{"compound": "tetragonal Ti3OsIr", "space_group": "I4mm, #107", "method": "DFT (r2SCAN)", "shear modulus [GPa]": 110, "Young's modulus [GPa]": 283}
{"compound": "CaZn2Sb2", "space_group": "P-3m1", "system": "start: HSE06", "method": "GW (G0W0 from HSE06)", "calculated band gap [eV]": 0.68, "experimental value": "band gap 0.26 eV (polycrystal, thermal gap from the Seebeck maximum)"}
{"compound": "trigonal SnPtS2Se2", "space_group": "P-3m1, #164", "system": "+1% biaxial strain in the (0001) plane", "method": "rev-vdW-DF2", "remark": "doubtful: it relaxed to a cell whose proportions differ from the given one's by over 8%", "lowest optical phonon at the zone centre (negative if imaginary) [cm⁻¹]": 33.36}
{"compound": "tetragonal Na2UTaO6", "space_group": "P4mm, #99", "method": "r²SCAN+U", "volume [Å³ per atom]": 14.1}
{"compound": "orthorhombic Cd4SeS3", "space_group": "Pmn21, #31", "method": "r²SCAN+rVV10", "rms displacement along one axis at 0 K (Cd) [Å]": 0.047, "rms displacement along one axis at 0 K (Se) [Å]": 0.046, "rms displacement along one axis at 0 K (S) [Å]": 0.054}
{"compound": "rhombohedral HgSn(BO3)2", "space_group": "R-3, #148", "method": "hybrid DFT (HSE06)", "net moment [μB per atom]": 0.00}
{"compound": "amorphous Hf49Zr29Al22 oxide", "method": "r²SCAN+rVV10", "remark": "a learned potential made the glass", "density [g/cm³]": 7.20}
{"compound": "orthorhombic LiGdO2", "space_group": "Pnma, #62", "method": "DFT (r2SCAN)", "electrons per atom (filled shells, Gd 5d)": 1.2, "band centre from the valence band top (filled shells, Gd 5d) [eV]": -2.01, "electrons per atom (filled shells, Gd 4f)": 7.1, "band centre from the valence band top (filled shells, Gd 4f) [eV]": -1.84, "electrons per atom (filled shells, O 2p)": 5.0, "band centre from the valence band top (filled shells, O 2p) [eV]": -1.43}
{"compound": "hexagonal MgTa2B6", "space_group": "P6/mmm, #191", "method": "DFT (r2SCAN)", "plasma frequency [eV]": 4.67, "rms Fermi velocity [×10⁵ m/s]": 7.25, "resistivity times mean free path [×10⁻¹⁶ Ω m²]": 17.3, "lowest plasma frequency [eV]": 3.83, "highest plasma frequency [eV]": 5.04, "resistivity times mean free path along best axis [×10⁻¹⁶ Ω m²]": 15.3}
{"compound": "hexagonal TaCuSi", "space_group": "P63/mmc, #194", "system": "on the lattice of HfCuSi", "method": "SevenNet-0 (machine-learned potential)", "bulk modulus [GPa]": 74}
{"compound": "monoclinic Rb2PuO2Br4", "space_group": "C2/m, #12", "method": "r²SCAN+rVV10", "mean electron mass [electron masses]": 14.00}
{"compound": "SrWO4", "space_group": "P4/nbm", "system": "self-trapped hole", "method": "DFT (r2SCAN)", "trapping energy [eV]": 0.80, "level above valence band [eV]": 2.26, "distortion energy [eV]": 1.46}
{"compound": "cubic Sc3MoO6", "space_group": "Ia-3, #206", "method": "r²SCAN+U", "largest atomic moment [μB]": 1.77, "magnetisation [T]": 0.00, "lead of parallel spins over the best other order [meV per magnetic atom]": -6}
{"compound": "CaMnO3", "space_group": "Cmcm", "method": "r²SCAN+U", "electron mass (along c) [m_e]": 0.58, "electron mass (along b) [m_e]": 17, "electron mass (along a) [m_e]": 25}
{"compound": "monoclinic YSc2Zr", "space_group": "C2/m, #12", "method": "DFT (r2SCAN)", "plasma frequency [eV]": 1.87, "rms Fermi velocity [×10⁵ m/s]": 1.82, "resistivity times mean free path [×10⁻¹⁶ Ω m²]": 27.6, "lowest plasma frequency [eV]": 1.48, "highest plasma frequency [eV]": 2.37, "resistivity times mean free path along best axis [×10⁻¹⁶ Ω m²]": 17.7}
{"compound": "hexagonal LaSi2", "space_group": "P6/mmm, #191", "method": "DFT (r2SCAN)", "density of states within about 0.4 eV of the Fermi level [states/eV per atom]": 0.591, "Drude plasma energy (mean over directions) [eV]": 6.169, "Drude plasma energy (in the basal plane) [eV]": 6.915, "Drude plasma energy (along c) [eV]": 4.304, "resistivity times mean free path, ρλ (mean over directions) [10⁻¹⁶ Ω m²]": 9.123, "resistivity times mean free path, ρλ (in the basal plane) [10⁻¹⁶ Ω m²]": 7.429}